r2SCAN run on Ga4IrRu2Sr (R-3m), 99Ru Mössbauer effect finished: Ru Mössbauer isomer shift with respect to ruthenium metal = -0.52 mm/s, ruthenium nuclear quadrupole coupling e²Qq = 0.08 mm/s, principal EFG component Vzz at the Ru site = 1.09 ×10²¹ V/m², Ru quadrupolar asymmetry parameter ηQ = 0.00
r2SCAN+rVV10 run on C20H10CoN12 (P-1) finished: bulk modulus = 15 GPa
HSE06+D3 run on Heusler GaTiNi2 finished: ΔHf = -0.65 eV atom⁻¹ [experimental value: formation enthalpy -170 kJ/mol, or -0.441 eV per atom (by high-temperature direct reaction calorimetry)]
r2SCAN run on Y3GeS2 (Immm) finished: modulus of rigidity = 58.1 GPa, elastic modulus (E) = 142 GPa, negative ratio of transverse to axial strain = 0.22, ρ_calc = 4.91 g/cc, bulk modulus B = 84.5 GPa, universal anisotropy = 0.60